First-principles data

At the DFT (LDA) level, HfMoN3Nb (P312, #149) (remark: doubtful: it includes the strain energy of another functional's geometry) shows a formation enthalpy of -1.62 eV/atom. At the r²SCAN+SOC level, conduction electrons in AgO8S2Sc (C2/m, #12) shows a largest ratio of power factor to scattering time at 300 K of 9.3 ×10¹⁰ W/(m K² s), a largest ratio of power factor to scattering time at 600 K of 15 ×10¹⁰ W/(m K² s) and a largest ratio of power factor to scattering time at 900 K of 17 ×10¹⁰ W/(m K² s). At the r²SCAN+rVV10 level, TiO2-SiO2-HfO2 glass (molar ratio 39:37:24) (remark: a learned potential made the glass) shows a minimum thermal conductivity at 300 K (Cahill-Pohl model) of 1.0 W m⁻¹ K⁻¹, a Cahill-Pohl minimum thermal conductivity at high temperature of 1.1 W m⁻¹ K⁻¹, a longitudinal elastic wave speed of 5.32 km s⁻¹ and a transverse sound speed cT of 2.90 km s⁻¹. At the r²SCAN+rVV10 level, CLa (I4/mmm, #139) shows a mass per unit volume of 6.20 g/cm³, a signed distance to the hull of all other phases (positive above) of 514 meV per atom, a cohesive energy (E_coh) of 5.74 eV/atom and a total DOS at the Fermi energy of 0.70 per eV per atom. At the DFT-r2SCAN level, AuCoLa6Rh2 (R3, #146) shows a NN La–Co separation of 2.76 Å, a NN La–Rh separation of 2.88 Å and a NN Rh–Au separation of 3.00 Å. At the DFT-HSE06 level, Na2P2Th (P-3m1, #164) shows a computed minimum direct energy gap of 2.259 eV. At the DFT-r2SCAN level, the ScW2 (311) surface (Fd-3m, #227) shows a workfunction of 3.80 eV. At the DFT-PBEsol level, AlMo2Ni3 (P4/mmm, #123) shows a density of electronic states g(E) within roughly 0.2 eV on either side of the Fermi level of 0.816 states/eV per atom, a Voigt–Reuss–Hill shear modulus of 107.8 GPa, an isotropic Young's modulus in the Voigt–Reuss–Hill (VRH) scheme of 279.6 GPa, a single-crystal elastic constant C11 of 393.3 GPa, a single-crystal elastic constant C12 of 123.7 GPa and a single-crystal elastic constant C13 of 184.6 GPa. According to DFT-r2SCAN, L21 Fe2GeMn has a C_abs/V of a small sphere in water (400–700 nm) of 14 μm²/μm³ and a C_abs/V of a small sphere in water (700–1350 nm) of 4.0 μm²/μm³. At the DFT-r2SCAN level, O4SnZn2 (Cmmm, #65) shows a total (electronic + ionic) dielectric constant of 19.9. According to DFT-r2SCAN, AlNTi2 (P63/mmc, #194) (ε_biax = +1% in the (0001) plane) has a cell parameter a of 3.007 Å, a length of lattice vector c of 13.53 Å, a mass per unit volume of 4.285 g/cm³, a mean nearest-neighbour (NN) spacing of 2.270 Å, a d_min(Al–first shell) of 2.824 Å and a maximum distance from Al to its first-shell neighbors of 3.007 Å. In the lab, unstrained AlNTi2 (H phase, P63/mmc) shows a density of 4.29 g/cm³ (from X-ray lattice parameters). In the lab, unstrained AlNTi2 (P63/mmc) shows a = 2.989, c = 13.615 Å (powder, XRD). According to DFT-HSE06, AlIn2MnSe6 (C2/c, #15) has a computed bandgap of 0.30 eV. At the DFT-HSE06 level, conduction electrons in Li3NdSb2 (P-3m1, #164) shows a (PF/τ)_max (600 K, abs(S) ≥ 100 μV/K) of 28 ×10¹⁰ W/(m K² s) and a (PF/τ)_max (900 K, abs(S) ≥ 100 μV/K) of 61 ×10¹⁰ W/(m K² s). According to DFT (LDA), Ca2BiI (R-3m) has an electron band mass of 0.35 m_e. At the r²SCAN+rVV10 level, amorphous Si68H18N14 at 2.015 g/cm³ (remark: a learned potential made the glass) shows a modulus of elasticity of 85.899 GPa, a mean coordination number ⟨r⟩ of 3.791, a bond length (mean) of 2.214 Å, a formation energy E_f of -0.033 eV/atom and a hydrostatic stress (compression positive) of -2.652 GPa. According to r²SCAN+rVV10, Ba2Hf3S8 (C2/m, #12) (at a temperature of 300 K) has a lattice thermal conductivity (κl) along [100] of 2.5 W m⁻¹ K⁻¹, a lattice thermal conductivity along the b axis of 2.5 W m⁻¹ K⁻¹ and a κL,c of 3.7 W m⁻¹ K⁻¹.